Computed values

[HSE06] 4H-SnS2: ε_inf = 6.40, refractive index n = 2.53, refractive index anisotropy (Δn) = 0.497, reflectance R (hν < Eg) = 0.188, electronic polarizability volume = 10.6 Å³ per formula unit; vs experimental value: SnS2 (CdI2 type, P-3m1): size of the birefringence 0.69 (single crystal, at 690 nm); SnS2 (P-3m1): electronic permittivity 7.6 (in the basal plane), refractive index 2.85 (at 589 nm, middle principal value)
[HSE06] CaAl2P2 in P63/mmc, #194: ε_inf = 8.79, refractive index n = 2.97, refractive index anisotropy (Δn) = 0.065, reflectance R (hν < Eg) = 0.246, electronic polarizability volume = 18.4 Å³ per formula unit
[r²SCAN] Ca3SiO4Br2 in P-1, #2: ε_inf = 3.14, ionic dielectric constant = 9.24, refractive index n = 1.77, refractive index anisotropy (Δn) = 0.026, reflectance R (hν < Eg) = 0.077, electronic polarizability volume = 17.8 Å³ per formula unit
[r²SCAN] perrierite-type Sr4Ti5Si4O22 in C2/m, #12: ε_inf = 3.99, ionic dielectric constant = 16.7, refractive index n = 2.00, refractive index anisotropy (Δn) = 0.192, reflectance R (hν < Eg) = 0.111, electronic polarizability volume = 50.8 Å³ per formula unit